* antiperovskite Ti3InN, uniaxial strain ∥ [001]: +4.5%: MACE-MPA-0 (machine-learned potential) volume 15.2 Å3/atom
* Sr3Ag2 in R-3: DFT (r2SCAN) volume 35.8 Å3/atom; vs expt.: volume = 35.54 Å³/atom (diffraction)
* BaCo2Pb2 in I4/mmm: DFT-PBEsol volume 23.4 Å3/atom
* θ-Al2Cu in I4/mcm, +2.4% biaxial strain in the (100) plane: EAM (force field) volume 15.1 Å3/atom; vs expt.: unstrained Al2Cu (I4/mcm): volume = 14.96 Å³/atom (diffraction)